TaNbNiAl₅ (Pmm2, no. 25) was studied in r2SCAN, where its unit-cell parameter a equals 3.759 angstrom, its unit-cell parameter b equals 3.797 angstrom, its cell parameter along the c axis equals 8.525 angstrom, its mass density equals 6.380 g/cm3 and its average nearest-neighbor distance equals 2.661 angstrom.

Within r2SCAN, HoIr (Pm-3m) is found to have a unit-cell parameter a of 3.387 angstrom. In the lab, HoIr (Pm-3m) shows a = 3.383 Å (diffraction).